Task: estimate the r2SCAN meta-GGA result for trigonal Ba3CaSn2O9 in P-3m1.
Answer: magnetic Curie temperature 210 K, magnetic transition temperature from mean-field theory (MFT) 326 K, ΘCW 326 K and bandwidth of spin-wave excitations 836 meV

Task: estimate the DFT (PBEsol) result for stannite-type silver zinc tin sulfide (remark: doubtful: the gap is so narrow that the bands may be crossed or inverted).
Answer: theoretical lowest direct band-gap energy E_dir 0.135 eV

Q: What does r²SCAN+rVV10 give for Zr0.72Si0.21Al0.07O1.965 glass (remark: a learned potential made the glass)?
A: The vibrational specific heat (harmonic, T = 500 K) is 0.611 kJ/(kg K) and the vibrational specific heat (harmonic, T = 600 K) is 0.636 kJ/(kg K).

Task: estimate the r2SCAN meta-GGA result for triclinic BaAg2CuV2O8 in P-1.
Answer: per-atom electron population of the occupied Ag(4d) states 9.9, silver 4d band centre (filled states only, valence band top at zero) -1.76 eV, per-atom electron population of the occupied Ba(5p) states 5.9, barium 5p band centre (filled states only, valence band top at zero) -11.21 eV, per-atom electron population of the occupied Cu(3d) states 9.2 and copper 3d band centre (filled states only, valence band top at zero) -2.32 eV

Q: What does HSE06 hybrid DFT give for the In_Ga-Be_i complex in wurtzite gallium nitride in P63mc (remark: shallow levels aren't counted)?
A: The charge state stable across the entire band gap is 2 e.

Task: estimate the r²SCANh result for monoclinic ordered TlHf0.125Ti0.875WO5F in Cm.
Answer: theoretical electronic band gap Eg with SOC included 4.10 eV, ρ 6.69 g/cm3 and ΔE vs. competing phases 30 meV/atom

Task: estimate the r2SCAN meta-GGA result for orthorhombic LaMg2TaN4 in Pmn21.
Answer: VB1–VB2 splitting 0.04 eV

Q: What does r2SCAN meta-GGA give for orthorhombic Zr2PtSi2 in Immm?
A: The closest Si–Si contact distance is 2.36 Å, the shortest Pt–Si bond length is 2.43 Å and the shortest Zr–Si bond length is 2.80 Å.

Q: What does HSE06 hybrid DFT give for orthorhombic Ba5In2P6 in Pbam?
A: The theoretical minimum direct band gap is 0.71 eV and the theoretical electronic band gap Eg with SOC included is 0.71 eV.

Q: What does r2SCAN meta-GGA give for hexagonal FeIr3 in P63/mmc?
A: The magnetic moment is 0.0 μ_B/atom.

Task: estimate the r2SCAN meta-GGA result for monoclinic ordered ScTa0.5Nb0.5C2 in P2/m.
Answer: Nb NQCC (absolute value) 24.9 MHz and highest-frequency Nb NQR line 4.15 MHz

Task: estimate the r²SCAN+U result for monoclinic Rb2Cu3F8 in C2/m.
Answer: average Bader volume per Rb atom 26.3 Å3, average Bader volume per Cu atom 9.8 Å3 and average Bader volume per F atom 15.2 Å3

Q: What does r2SCAN meta-GGA give for TiNbAu in P4/nmm (+0.8% uniaxial strain along [100])?
A: The lowest optical-branch frequency at the BZ center (negative for an imaginary mode) is 82.83 cm⁻¹.

Task: estimate the vdW-DF3-opt2 result for orthorhombic VRh in Cmmm (-0.75% uniaxial strain along [010]).
Answer: density of electronic states g(E) within roughly 0.2 eV on either side of the Fermi level 0.783 states/eV per atom and average band velocity magnitude at EF 2.726 10⁵ m/s

Experiment gives BP (zinc blende, F-43m) a band gap of 2.0 eV.
Task: estimate the HSE06 hybrid DFT result for wurtzite BP in P63mc.
Answer: theoretical energy band gap 1.7 eV

Task: estimate the r²SCAN+rVV10 shifted to the HSE06 gap result for Ag2TcI6 in R-3.
Answer: static index of refraction (electronic only) 2.84, electronic contribution to the dielectric constant 8.06, n(589 nm) 2.58, Δn (long-wavelength limit) 0.131, 589 nm birefringence 0.484 and energy at which direct absorption first reaches 1 per micrometre 1.39 eV

Q: What does r²SCAN and r²SCAN+rVV10 give for monoclinic SbAsO4 in P21/m?
A: The electronic contribution to the dielectric constant is 3.91, the ionic part of the relative permittivity is 12.6, the refr. index is 1.98, the n_max − n_min is 0.253, the sub-bandgap reflectance is 0.108 and the electronic polarizability is 10.3 Å³ per formula unit.

Q: What does r2SCAN meta-GGA give for tetragonal La2Ni3RuSb4 in P-4m2?
A: The unscreened plasma frequency is 3.26 eV, the √⟨v_F²⟩ is 4.32 ×10⁵ m/s, the figure of merit ρ0λ is 22.2 ×10⁻¹⁶ Ω m², the ħω_p,min is 2.57 eV, the maximum plasma energy ħω_p is 3.55 eV and the ρ0λ along the best axis is 18.6 ×10⁻¹⁶ Ω m².

Q: What does DFT (PBEsol) give for the V_Cr[0] defect in rhombohedral CsCrTe2 in R3m (28-atom cell) (remark: doubtful: the moment doesn't fit the electron count, so bands are partly filled on this k-mesh)?
A: The net magnetic moment of the simulation cell (spin only) is 15.44 μB and the max. atomic spin moment ms is 2.968 μB.

Task: estimate the r2SCAN meta-GGA result for hexagonal Mg3Pd2PtIn3 in P-62m.
Answer: Pd 4d PDOS at EF (states/eV/Pd atom) 0.15, Pt 5d PDOS at EF (states/eV/Pt atom) 0.19, In 5s PDOS at EF (states/eV/In atom) 0.086 and In 5p PDOS at EF (states/eV/In atom) 0.44

Q: What does r²SCAN+rVV10 give for cubic Sr4Bi3 in I-43d?
A: The imaginary part of the interband dielectric function at 3 eV is 8.5 and the imaginary part of the interband dielectric function at 5 eV is 8.0.

Task: estimate the r²SCAN+rVV10 result for triclinic C9H11AlO2Se in P-1.
Answer: average Bader volume per Al atom 4.5 Å3, average Bader volume per H atom 7.0 Å3, average Bader volume per C atom 12.1 Å3, average Bader volume per O atom 16.8 Å3 and average Bader volume per Se atom 28.3 Å3

Task: estimate the HSE06 hybrid DFT result for the V_O defect in monoclinic Y3ONS2 in C2/m (remark: further charges may be stable).
Answer: (+/2+) defect level above the top of the valence band 2.00 eV, (+/2+) defect level below the bottom of the conduction band 1.23 eV, (0/+) defect level above the top of the valence band 2.75 eV and (0/+) defect level below the bottom of the conduction band 0.49 eV

In the lab, As (R-3m) shows a highest zone-centre phonon of 256 cm⁻¹ (at room temperature, by Raman spectroscopy, on a single crystal).
Q: What does rev-vdW-DF2 give for gray arsenic (-1.2% biaxial strain in the (0001) plane) (remark: without LO-TO splitting)?
A: The highest phonon wavenumber at q = 0 (without LO–TO splitting) is 241 cm⁻¹.